| formula | symmetry | system | functional | result | experimental value |
|---|---|---|---|---|---|
| rock-salt CaS | Fm-3m | - | PET-OMAD-S (machine-learned potential) | direction-averaged CLTE at room temperature 12.15 10⁻⁶/K; Grüneisen coefficient at a temperature of 300 K 1.290; Cp (300 K) 46.78 J/(mol K); S(298.15 K) 56.72 J/(mol K) | linear thermal expansion coefficient 17 10⁻⁶/K (rock salt, 298 K), heat capacity 47.4 J/(mol K) (300 K), standard entropy 13.5 cal/(mol K) (crystalline solid, 298.15 K, low-temperature calorimetry) |
| InSb-I | - | at a pressure of 2 GPa | PBEsol | direction-averaged CLTE at room temperature 2.469 10⁻⁶/K; Grüneisen coefficient at a temperature of 300 K 0.321; Cp (300 K) 48.22 J/(mol K); S(298.15 K) 88.00 J/(mol K) | InSb (F-43m) at ambient pressure: Grüneisen parameter 0.5 (298 K), standard entropy 87.2 J/(mol K) (298 K); InSb (zincblende, F-43m) at ambient pressure: linear thermal expansion coefficient 4.9 10⁻⁶/K (300 K), heat capacity 48 J/(mol K) |
| CsCl-type SiRu | Pm-3m | - | PET-OMAD-S (machine-learned potential) | direction-averaged CLTE at room temperature 9.691 10⁻⁶/K; Grüneisen coefficient at a temperature of 300 K 2.422; Cp (300 K) 45.32 J/(mol K); S(298.15 K) 49.96 J/(mol K) | - |
| YPbS2 | P4/mmm | - | PBEsol | direction-averaged CLTE at room temperature 16.04 10⁻⁶/K; Grüneisen coefficient at a temperature of 300 K 2.072; Cp (300 K) 99.44 J/(mol K); S(298.15 K) 157.52 J/(mol K) | - |
| TaNb3 | Fm-3m | - | PBEsol | direction-averaged CLTE at room temperature 7.085 10⁻⁶/K; Grüneisen coefficient at a temperature of 300 K 1.709; Cp (300 K) 100.56 J/(mol K); S(298.15 K) 147.64 J/(mol K) | - |
| rock-salt CsCl | Fm-3m | - | PBEsol | direction-averaged CLTE at room temperature 36.18 10⁻⁶/K; Grüneisen coefficient at a temperature of 300 K 1.622; Cp (300 K) 51.80 J/(mol K); S(298.15 K) 104.60 J/(mol K) | CsCl (CsCl type, Pm-3m): Grüneisen parameter 2.027 (293 K); CsCl (Pm-3m): linear thermal expansion coefficient 46.3 10⁻⁶/K (295 K), heat capacity 52.5 J/(mol K) (298.15 K), standard entropy 101 J/(mol K) (298.15 K, evaluated compilation) |
| delta-WN | P-6m2 | - | PBEsol | direction-averaged CLTE at room temperature 8.140 10⁻⁶/K; in-plane (⊥ c) coefficient of linear thermal expansion at room temperature 5.523 10⁻⁶/K; α_c at room temperature 13.37 10⁻⁶/K; Grüneisen coefficient at a temperature of 300 K 2.872; Cp (300 K) 42.80 J/(mol K); S(298.15 K) 47.56 J/(mol K) | - |
| rock-salt KCl | Fm-3m | - | LDA | direction-averaged CLTE at room temperature 29.43 10⁻⁶/K; Grüneisen coefficient at a temperature of 300 K 1.519; Cp (300 K) 50.16 J/(mol K); S(298.15 K) 77.94 J/(mol K) | linear thermal expansion coefficient 37 10⁻⁶/K (300 K), Grüneisen parameter 1.54 (298 K, from expansion), heat capacity 51.3 J/(mol K) (298 K), standard entropy 82.6 J/(mol K) (298.15 K, evaluated compilation) |
| CsCl-type LiPb | - | - | PBEsol | direction-averaged CLTE at room temperature 26.55 10⁻⁶/K; Grüneisen coefficient at a temperature of 300 K 1.593; Cp (300 K) 49.14 J/(mol K); S(298.15 K) 82.74 J/(mol K) | - |
| Y4SeS3 | Pm-3m | - | PBEsol | direction-averaged CLTE at room temperature 11.80 10⁻⁶/K; Grüneisen coefficient at a temperature of 300 K 1.905; Cp (300 K) 191.20 J/(mol K); S(298.15 K) 254.80 J/(mol K) | - |
| InN | F-43m | - | PET-OMAD-S (machine-learned potential) | direction-averaged CLTE at room temperature 4.014 10⁻⁶/K; Grüneisen coefficient at a temperature of 300 K 0.751; Cp (300 K) 39.36 J/(mol K); S(298.15 K) 46.18 J/(mol K) | InN (hexagonal, P63mc): standard entropy 43.5 J/(mol K) (298 K); InN (wurtzite, P63mc): linear thermal expansion coefficient 3.8 10⁻⁶/K (298 K), heat capacity 41.8 J/(mol K) (300 K) |
| AlB2-type HfB2 | P6/mmm | - | PBEsol | direction-averaged CLTE at room temperature 4.685 10⁻⁶/K; Grüneisen coefficient at a temperature of 300 K 1.365; Cp (300 K) 48.30 J/(mol K); S(298.15 K) 41.34 J/(mol K) | linear thermal expansion coefficient 5.3 10⁻⁶/K (hexagonal, ceramic, 293 to 1273 K), heat capacity 11.89 cal/(mol K) (293 K), standard entropy 10.2 cal/(mol K) (298 K) |
| Sc3RhAu2 | P-3m1 | - | PBEsol | direction-averaged CLTE at room temperature 10.73 10⁻⁶/K; Grüneisen coefficient at a temperature of 300 K 1.803; Cp (300 K) 148.68 J/(mol K); S(298.15 K) 250.26 J/(mol K) | - |
| CsCl-type BePd | - | - | PET-OMAD-S (machine-learned potential) | direction-averaged CLTE at room temperature 11.78 10⁻⁶/K; Grüneisen coefficient at a temperature of 300 K 1.912; Cp (300 K) 43.40 J/(mol K); S(298.15 K) 48.42 J/(mol K) | - |
| hexagonal MgB2 | - | - | PET-OMAD-S (machine-learned potential) | direction-averaged CLTE at room temperature 5.210 10⁻⁶/K; Grüneisen coefficient at a temperature of 300 K 0.832; Cp (300 K) 48.00 J/(mol K); S(298.15 K) 33.93 J/(mol K) | linear thermal expansion coefficient 8.3 10⁻⁶/K (298 K, approximate value), heat capacity 11.59 cal/(mol K) (293 K), standard entropy 8.6 cal/(mol K) (298 K) |
| Ba3Al3Si2GeH3 | R3 | - | PBEsol | direction-averaged CLTE at room temperature 11.80 10⁻⁶/K; Grüneisen coefficient at a temperature of 300 K 1.153; Cp (300 K) 225.2 J/(mol K); S(298.15 K) 300.0 J/(mol K) | - |